First-principles data

Y8NiSe3S4 [R-3m] by DFT-r2SCAN -> elastic shear modulus 48.3 GPa, modulus of elasticity 121 GPa, Poisson ratio 0.25, density 5.23 g/cm³, incompressibility K 80.6 GPa, universal elastic anisotropy (A_U) 0.87
ZrRu2Au [P4/mmm] by DFT-r2SCAN -> density 12.79 g/cm³, energy relative to competing phases 120 meV per atom, cohesive energy 5.73 eV per atom, density of states at the Fermi level 0.85 per eV per atom
AuRhO2 [P63/mmc] by SevenNet-0 (machine-learned potential) -> bulk modulus B_0 159 GPa
Hg2Zn3S4Se [Cm], (010) surface plane, d_slab = 5.9 Å by r²SCAN+D4 (remark: doubtful: it includes the strain energy of another functional's geometry) -> γ_surf 0.50 J m⁻²
WSb2O6 [P21] by r²SCAN shifted to the HSE06 gap -> calculated excess of the optical onset over the energy gap 0.54 eV, absorption threshold for vertical transitions at α = 10 μm⁻¹ 3.55 eV, linear absorption coefficient (direct transitions, 589 nm) 0.00 per μm, theoretical maximum power conversion efficiency of a 0.5 μm thick solar cell from direct absorption 3.9 %
WMoS4 [Amm2], vacancy on the W sublattice (V(W)) by DFT-HSE06 (remark: further charges may be stable) -> transition level ε(−1/−2) measured from the VBM 0.74 eV, transition level ε(−1/−2) measured down from the CBM 0.80 eV
RbAg3S2 [C2/m] by DFT-r2SCAN -> EFG V_zz (Rb) -2.29 ×10²¹ V/m², EFG asymmetry parameter η at the Rb site 0.50, size of the Rb NMR quadrupolar coupling C_Q 7.39 MHz, highest zero-field quadrupole resonance frequency of the Rb nuclei 3.85 MHz
Cs3AgCo2Cl8 [P-3m1] by DFT-HSE06 -> calculated E_g (direct) 4.11 eV
perovskite GdVO3 by r²SCAN+U -> density 7.38 g/cm³, energy relative to competing phases -71 meV per atom; vs lab value: density = 7.41 g/cm³ (perovskite, from unit-cell volume)
cubic SRO by DFT-r2SCAN -> average Bader charge of Sr 1.64 e, average Bader charge of Ru 1.87 e, average Bader charge of O -1.17 e
SrEuNiWO6 [F-43m] by DFT-HSE06 -> calculated electronic band gap 1.83 eV
Mg2BeCd3Te6 [P3m1] by DFT-PBEsol -> bulk modulus B_0 41 GPa
YZrN2 [R-3m] by DFT-r2SCAN -> pressure shift rate of the highest-frequency vibrational mode 3.7 cm-1/GPa, mode Grüneisen parameter γ(ω_max) 1.47, lowest mode Grüneisen constant from 50 cm-1 upwards 1.47, volumetric elastic modulus 215 GPa
RhCuZn2 [I4/mmm] by DFT-r2SCAN -> mean atomic volume 12.9 A^3/atom
Ca8Mg [I4/mmm] by DFT-r2SCAN -> N_3d(E_F) of Ca in states/(eV·Ca atom) 0.81
TeSe [P1], vacancy on the Se sublattice (V(Se)), Wyckoff position 1a (0.5, 0.23, 0.68) by DD-RSH-CAM (remark: further charges may be stable) -> transition level ε(+2/0) measured from the VBM 0.39 eV, transition level ε(+2/0) measured down from the CBM 0.50 eV, acceptor ionization energy (0/−1) 0.41 eV, transition level ε(0/−1) measured down from the CBM 0.48 eV, transition level ε(−1/−2) measured from the VBM 0.62 eV, transition level ε(−1/−2) measured down from the CBM 0.27 eV
LaAcCoAlO6 [P4/nmm], (111) surface plane, spin-unpolarized by DFT-r2SCAN -> surface ionization potential 4.04 eV
hexagonal diamond silicon [P63/mmc], substitutional Al (Al(Si)) by DFT-HSE06 -> acceptor ionization energy (0/−1) 0.04 eV, transition level ε(0/−1) measured down from the CBM 0.93 eV; vs lab value: Si (Fd-3m): defect level above the valence band = 67 meV, or 0.067 eV (single crystal, for Al, shallow acceptor), defect level above the valence band = 69 meV (for Al, acceptor, optical ionization energy)
calcium stannate (CaSnO3) [Cmcm], -1% axial strain in the [100] direction by r²SCAN+D3(BJ)-ATM -> static k value 12.1; vs lab value: unstrained CaSnO3 (Pnma): static permittivity = 14 (ceramic)
Sr3Mg2Sn9 [Immm] by DFT-r2SCAN -> unscreened Drude plasma energy 3.91 eV, lowest of the three principal unscreened plasma energies 3.46 eV, lowest bulk plasmon energy 12.37 eV, localised surface plasmon Q factor (−ε_1/ε_2) for 633 nm light 0.25, solar-weighted absorptance of an optically thick sample 34 %, daylight transmittance of a 10 nm film 19 %
Mg3PdSn [Pmma] by DFT-r2SCAN -> minimum Mg–Pd interatomic distance 2.72 Å, closest Sn–Sn contact distance 3.06 Å
BiFeSbO6 [P312], calculated at 300 K by r²SCAN+U (remark: metallic, and in good metals electrons carry most of the heat; the lattice part leaves out scattering by electrons, so may be too high) -> phonon thermal conductivity in the a direction inside one 100 nm grain 3.8 W/(m·K), single-grain lattice thermal conductivity κ_l (b axis, 100 nm grain) 3.8 W/(m·K), c-axis lattice thermal conductivity of a single 100 nm grain 3.1 W/(m·K)
NbAuZnAl [Pmmm] by DFT-r2SCAN -> absorption cross section per unit volume of a small sphere in water from 400 to 700 nm 13 μm²/μm³, absorption cross section per unit volume of a small sphere in water from 700 to 1350 nm 7.7 μm²/μm³
Sn2Ge2STe2Se [Pm] by r²SCAN+rVV10 -> formation energy from the elements -0.24 eV per atom
Y3TiFe8 [R3m] by DFT-r2SCAN -> elastic modulus c11 191 GPa, elastic modulus c12 73.1 GPa, elastic modulus c13 69.4 GPa, elastic modulus c33 199 GPa, elastic modulus c44 52.5 GPa, elastic modulus c14 -7.2 GPa
MgY2Cu [P4/mmm] by DFT-HSE06 -> elastic modulus C13 37.87 GPa, elastic modulus C33 64.70 GPa, elastic modulus C44 40.77 GPa, ν (Hill average) 0.257, polycrystalline longitudinal sound velocity 4.510 km s⁻¹, shear sound speed (polycrystalline) 2.580 km s⁻¹
Pr3Sb5O12 [I-43m] by DFT-r2SCAN (remark: 4f levels left out) -> convex hull distance ΔE_hull 0.0 meV per atom, density 5.92 g/cm³, formation enthalpy with spin-orbit coupling -2.312 eV per atom
ScCd3InO6 [R3m], Na substituting for Cd (Na(Cd)) (site 2 of 3), 1 of 12 replaced by DFT-HSE06 (remark: doubtful: a missing or small moment may come from starting with too little spin, or none) -> ΔE_sub 1.64 eV
LaN2 [Fm-3m] by DFT-r2SCAN (remark: doubtful) -> formation energy from the elements 0.44 eV per atom
chalcopyrite copper gallium telluride by DFT-HSE06 -> calculated E_g (direct) 1.38 eV; vs lab value: band gap = 1.18 eV (chalcopyrite)
RhPt3Sn4 [P2/m] by DFT-r2SCAN -> density of states at the Fermi level 0.39 per eV per atom
B2 ruthenium aluminide [Pm-3m] by RPBE -> isotropic shear modulus 102 GPa, E_iso 261 GPa, isotropic Poisson ratio ν 0.277, elastic modulus C11 303 GPa, elastic modulus C12 142 GPa, elastic modulus C13 142 GPa; vs lab value: shear modulus = 106 GPa (polycrystal, experimental column of Table 8), Young's modulus = 267 GPa (B2), Poisson's ratio = 0.28 (polycrystal, experimental column of Table 8)